Calculated properties

## Fe2VO4 [C2/m]
DFT-HSE06 results
theoretical smallest valence-to-conduction band separation at the same k-point: 2.31 eV

## FeV(PO<sub>4</sub>)<sub>2</sub>F<sub>2</sub> [P-1]
DFT-HSE06 results
theoretical smallest valence-to-conduction band separation at the same k-point: 2.58 eV

## NaFe<sub>2</sub>(HPO<sub>4</sub>)(PO<sub>4</sub>) [P-1]
r2SCAN+U results
theoretical smallest valence-to-conduction band separation at the same k-point: 3.14 eV

## YbYCl6 [C2]
DFT-HSE06 results
theoretical smallest valence-to-conduction band separation at the same k-point: 3.55 eV

## GdPSeS<sub>3</sub> [P-1]
DFT-HSE06 results
theoretical smallest valence-to-conduction band separation at the same k-point: 2.94 eV

## Nb<sub>3</sub>SI<sub>3</sub>Br<sub>4</sub> [P3m1]
r2SCAN+rVV10 results
theoretical smallest valence-to-conduction band separation at the same k-point: 0.91 eV
theoretical electronic band gap E<sub>g</sub> with SOC included: 0.82 eV

## MgFeTi(PO4)3 [R3c]
DFT-HSE06 results
theoretical smallest valence-to-conduction band separation at the same k-point: 4.13 eV

## CaY<sub>2</sub>Te<sub>4</sub> [P2/m]
r2SCAN+rVV10 results
theoretical smallest valence-to-conduction band separation at the same k-point: 0.88 eV
theoretical electronic band gap E<sub>g</sub> with SOC included: 0.59 eV

## BiAlTeO<sub>6</sub> [P-31c]
DFT-r2SCAN results
theoretical smallest valence-to-conduction band separation at the same k-point: 3.21 eV

## RbPu<sub>2</sub>Br<sub>5</sub> [I4/mcm]
DFT-HSE06 results
theoretical smallest valence-to-conduction band separation at the same k-point: 0.79 eV

## K<sub>3</sub>Sc<sub>3</sub>HfS<sub>8</sub> [R-3m]
DFT-HSE06 results
theoretical smallest valence-to-conduction band separation at the same k-point: 2.55 eV
theoretical electronic band gap E<sub>g</sub> with SOC included: 2.50 eV
theoretical minimum direct band gap with spin-orbit coupling: 2.50 eV

## RbCoCrF<sub>6</sub> [C2/m]
r2SCAN+U results
theoretical smallest valence-to-conduction band separation at the same k-point: 2.67 eV

## LiH2At [Cmcm]
DFT-HSE06 results
theoretical smallest valence-to-conduction band separation at the same k-point: 5.33 eV
theoretical electronic band gap E<sub>g</sub> with SOC included: 4.33 eV
theoretical minimum direct band gap with spin-orbit coupling: 4.59 eV

## KNaOsBr<sub>6</sub> [P-31c]
r2SCAN+rVV10 results
theoretical smallest valence-to-conduction band separation at the same k-point: 0.45 eV
theoretical electronic band gap E<sub>g</sub> with SOC included: 0.44 eV

## Ca4Te3Br2 [C2/m]
r2SCAN+rVV10 results
theoretical smallest valence-to-conduction band separation at the same k-point: 2.85 eV
theoretical electronic band gap E<sub>g</sub> with SOC included: 2.28 eV

## Ag<sub>2</sub>Al<sub>2</sub>SeS<sub>3</sub> [C2]
DFT-HSE06 results
theoretical smallest valence-to-conduction band separation at the same k-point: 2.90 eV
theoretical electronic band gap E<sub>g</sub> with SOC included: 2.88 eV
mass density: 4.16 g/cm³
ΔE vs. competing phases: 4 meV/atom

## C<sub>10</sub>H<sub>5</sub>BrF<sub>6</sub>O<sub>3</sub>S [P-1]
r2SCAN+rVV10 results
theoretical smallest valence-to-conduction band separation at the same k-point: 3.29 eV

## AlH3 [R-3c]
HSEsol results
theoretical smallest valence-to-conduction band separation at the same k-point: 3.76 eV
experimental value: optical gap = 3.72 eV (powder, UV-vis diffuse reflectance absorption edge)

## Ba3BiSb [P21/c]
r2SCAN+rVV10 results
theoretical smallest valence-to-conduction band separation at the same k-point: 0.71 eV
theoretical electronic band gap E<sub>g</sub> with SOC included: 0.54 eV

## Ag<sub>4</sub>ZnS<sub>3</sub> [P2<sub>1</sub>]
r2SCAN+rVV10 results
theoretical smallest valence-to-conduction band separation at the same k-point: 1.09 eV

## LiTlZnF<sub>4</sub> [P2<sub>1</sub>/m]
DFT-HSE06 results
theoretical smallest valence-to-conduction band separation at the same k-point: 5.28 eV
theoretical electronic band gap E<sub>g</sub> with SOC included: 5.08 eV
theoretical minimum direct band gap with spin-orbit coupling: 5.13 eV

## Pb<sub>2</sub>HfZrO<sub>6</sub> [Cm]
DFT-HSE06 results
theoretical smallest valence-to-conduction band separation at the same k-point: 3.69 eV

## FeSc<sub>2</sub>AlO<sub>6</sub> [P-6m2]
DFT-HSE06 results
theoretical smallest valence-to-conduction band separation at the same k-point: 3.21 eV
mass density: 4.14 g/cm³
ΔE vs. competing phases: 28 meV/atom

## MgNpS3 [P21/m]
DFT-r2SCAN results
theoretical smallest valence-to-conduction band separation at the same k-point: 0.43 eV
theoretical electronic band gap E<sub>g</sub> with SOC included: 0.40 eV